Computed values

A F-for-Se substitution in Al₂GeSe (I4̄2d, no. 122) (under the most favorable growth conditions for the defect) was studied in r2SCAN with HSE06 band edges, where its formation energy with the Fermi level at midgap equals 2.18 eV.

wurtz-stannite Ag₂CdSiS₄ was studied in r2SCAN, where its 0 K compliance matrix element S11 equals 20.9 1/TPa, its 0 K compliance matrix element S22 equals 22.8 1/TPa, its 0 K compliance matrix element S33 equals 14.5 1/TPa, its 0 K compliance matrix element S12 equals -10.3 1/TPa, its 0 K compliance matrix element S13 equals -3.07 1/TPa and its 0 K compliance matrix element S23 equals -7.26 1/TPa.

PtSi₃As₂ (P1, no. 1) (calculated at 600 K) was studied in r2SCAN, where its lattice thermal conductivity along the a axis within a single 100 nm grain equals 5.3 W/(m K), its b-axis lattice thermal conductivity of a single 100 nm grain equals 5.7 W/(m K) and its c-axis κ_ph within one 100 nm crystallite equals 5.3 W/(m K).

Within r2SCAN0, B32 LiIn is found to have a θ_Debye of 308 K.

Within r2SCAN, LaMg₆Sn₂ (P4/mmm, no. 123) is found to have an imaginary dielectric function ε_2 (interband only) at 0.5 eV of 76, an imaginary dielectric function ε_2 (interband only) at 0.75 eV of 65, an imaginary dielectric function ε_2 (interband only) at 1 eV of 48, an imaginary dielectric function ε_2 (interband only) at 1.25 eV of 36, an imaginary dielectric function ε_2 (interband only) at 1.5 eV of 36 and an imaginary dielectric function ε_2 (interband only) at 2 eV of 24.

Within r2SCAN, V-phase Sc₂AlSi₂(210) surface is found to have a vacuum work function of 4.36 eV.

Within r2SCAN with spin–orbit coupling, β-GaSe (P63/mmc) is found to have a S (undoped, τ ∝ 1/DOS, 900 K) of 301 μV K⁻¹.

Within r2SCAN, MgCoZn (Imma) is found to have a magnetic moment of 0.00 μ_B/atom.

BaSrMnCu₂As₂O₂ (I4mm, no. 107) was studied in r2SCAN, where its average Bader charge of Ba equals 1.41 e, its average Bader charge of Sr equals 1.49 e, its average Bader charge of Mn equals 1.42 e, its average Bader charge of Cu equals 0.18 e, its average Bader charge of As equals -0.96 e and its average Bader charge of O equals -1.37 e.

YMnPdSi₂(100) surface (I4̄m2, no. 119) (d_slab = 6.0 Å) was studied in PBEsol, where its magnetic moment equals 0.64 μ_B/atom.

Ba₂AgAu₄Ga₃ (P4̄m2, no. 115) was studied in r2SCAN, where its R(450 nm) equals 62 %, its R(550 nm) equals 65 %, its R(633 nm) equals 63 % and its R(650 nm) equals 63 %.

Within r2SCAN, Ta₅Nb₂W₅ (C2/m, no. 12) is found to have a ρλ along the worst axis of 9.27 ×10⁻¹⁶ Ω m².

Ca₂RhPtZn (Imm2, no. 44) was studied in r2SCAN, where its Fermi-level DOS including spin-orbit effects equals 0.35 per eV per atom and its binding energy per atom relative to free atoms (SOC included) equals 3.93 eV/atom.

Tl₃Tm₂SbS₆ (C2/m, no. 12) was studied in r2SCAN+rVV10 (remark: 4f levels left out), where its computed band-gap energy equals 1.06 eV.

Within r2SCAN+U, BiMg₃₀NiO₃₂ (Pmmm, no. 47) is found to have an average Bader charge of Bi of 1.83 e, an average Bader charge of Mg of 1.74 e, an average Bader charge of Ni of 0.64 e and an average Bader charge of O of -1.71 e.

SrCa₈Sb₆ (R3̄, no. 148) was studied in r2SCAN with spin–orbit coupling, where its ratio of electrical conductivity to relaxation time at 900 K without doping equals 0.0032 ×10¹⁸ per Ω m s.

As measured, CsI (Pm-3m) has an optical gap of 5.88 eV (9 K, three-photon spectroscopy). Within G0W0 from HSE06, CsCl-type cesium iodide (Pm3̄m, no. 221) (using the r2SCAN-rVV10 relaxed structure) is found to have a computed smallest direct gap of 6.49 eV.

Mn₄InGaC₂ (P6̄m2, no. 187) was studied in r2SCAN, where its plasma frequency ω_p equals 2.31 eV, its square root of the mean-square Fermi velocity equals 2.50 ×10⁵ m/s, its ρ_0 × λ equals 28.7 ×10⁻¹⁶ Ω m², its minimum plasma frequency equals 1.38 eV, its ω_p,max equals 2.65 eV and its ρλ product along the best axis equals 22.1 ×10⁻¹⁶ Ω m².

Tl₂PbNiO₆ (C2, no. 5) was studied in r2SCAN+U, where its average Bader charge of Tl equals 1.56 e, its average Bader charge of Pb equals 2.09 e, its average Bader charge of Ni equals 1.37 e and its average Bader charge of O equals -1.10 e.

Be₂SnGeP₄(101) surface (I4̄, no. 82) (outermost layer P, subsurface Be) was studied in r2SCAN, where its vacuum work function equals 5.38 eV.

Within r2SCAN, Y₂CuGe₃ (Pmm2, no. 25) is found to have a bare intraband plasma frequency ħω_p of 4.04 eV, an unscreened plasma energy (minimum over polarisation directions) of 3.50 eV, a lowest plasmon energy of 15.20 eV, a negative of the ratio of the real to the imaginary part of the permittivity at 633 nm of 0.01, a solar absorptance α_s (opaque) of 45 % and a daylight transmission at 10 nm thickness of 24 %.

FeNi4 (I4/m) was studied in r2SCAN, where its elastic shear modulus equals 94 GPa and its E equals 246 GPa.

Within r2SCAN, CsSrPdF6 (Imma) is found to have an effective hole mass parallel to b of 1.0 mₑ.

Within HSE06, tungstic oxide (P4/nmm, no. 129) (remark: without LO-TO splitting) is found to have a highest phonon wavenumber at q = 0 (without LO–TO splitting) of 1078 cm^-1.